Simulation summary

With r2SCAN with HSE06 band edges, we obtain for magnesium on the indium site (Mg_In) in delafossite CuInO₂ an unpaired electron count at charge 0 of 1 and an unpaired electron count at charge -1 of 0.00. With PET-MAD (a learned potential that was trained on r2SCAN), at its own relaxed structure and not DFT's, we obtain for α-BeH2 [Ibam] a ΔEf of -0.1 eV per atom. As measured, BeH2 (phase not stated) has a formation enthalpy of -19.05 kJ/mol (298 K). With r2SCAN+rVV10, we obtain for the (10-1) surface of TaSe3 [P21/m] (ending in Se over Se and Se) an outward displacement of the outermost Se atoms relative to the slab centre of 0.01 Å. Calculations on tetragonal Nb₂WZr [P4/mmm, no. 123] with r2SCAN yield a bulk modulus of 158 GPa. With r2SCAN, we obtain for hexagonal FrGdO₂ [P6₃/mmc, no. 194] an energy offset ΔE to the next same-spin valence band of 0.06 eV. With r2SCAN, we obtain for tetragonal Cr₃Rh₄Si [I4/mmm, no. 139] a mean atoms-in-molecules (AIM) charge on Cr of 0.89 e, a mean atoms-in-molecules (AIM) charge on Rh of -0.79 e and a mean atoms-in-molecules (AIM) charge on Si of 0.50 e. With r2SCAN, we obtain for hexagonal Ru₃V [P6₃/mmc, no. 194] an electronic density of states near the Fermi level (within about 0.2 eV) of 1.322 states/eV per atom. Calculations on Dy5Mg24 [I-43m] with r2SCAN yield an Im ε_inter at ħω = 3 eV of 8.4 and an Im ε_inter at ħω = 5 eV of 2.7. With QSGW with the vertex, we obtain for tetragonal BiBrO (structure relaxed with r2SCAN+rVV10) a calculated band-gap energy of 3.7 eV. Experiment gives it a band gap of 2.83 eV (powder, diffuse reflectance). Calculations on orthorhombic Ag₅Sn₇Sr [Imm2, no. 44] with r2SCAN yield a PDOS(EF) of strontium 4d orbitals per eV per atom of Sr of 0.32, a PDOS(EF) of silver 4d orbitals per eV per atom of Ag of 0.051, a PDOS(EF) of tin 5s orbitals per eV per atom of Sn of 0.094 and a PDOS(EF) of tin 5p orbitals per eV per atom of Sn of 0.40. With r2SCAN+rVV10 and r2SCAN, we obtain for In3AlSb4 [P-43m] an elastic constant C11 of 70.5 GPa, an elastic constant C12 of 37.9 GPa and an elastic constant C44 of 32.0 GPa. With r2SCAN, we obtain for tetragonal O₄PtZn₂ [P4₃22, no. 95] an E_coh with spin-orbit coupling of 4.02 eV per atom. With r2SCAN+rVV10, we obtain for monoclinic C₂H₆O₆Zn [P2₁/c, no. 14] a m*_DOS (electrons) of 6.4 m₀, a Nc at 300 K of 4e+20 cm⁻³, an energy of the next conduction band above the lowest one of 0.00 eV, an effective mass (holes) of 2.3 m₀, a m*_DOS,h of 3.2 m₀ and a valence band effective density of states Nv at 300 K of 1.4e+20 cm⁻³. Calculations on L21 AgAuZn₂ with HSE12 yield a bulk modulus of 113 GPa. Calculations on trigonal BiO₈RbSe₂ [P3̄, no. 147] with r2SCAN yield a band gap pressure coefficient of 14.5 meV/GPa, a calculated band-gap deformation potential dE_g/d ln V of -0.22 eV, a calculated direct band gap deformation potential ∂Eg,dir/∂ln V of -0.41 eV and a modulus of hydrostatic compression of 15.2 GPa. With r2SCAN+U+rVV10, we obtain for nickelboussingaultite ((NH₄)₂Ni(SO₄)₂·6H₂O) a size of the Ni NMR quadrupolar coupling CQ of 4.57 MHz, a highest Ni NQR frequency of 2.34 MHz, an EFG Vzz (S) of -1.23 ×10²¹ V/m², a (Vxx − Vyy)/Vzz at the S site of 0.26, a size of the S NMR quadrupolar coupling CQ of 2.07 MHz and a highest S NQR frequency of 1.05 MHz.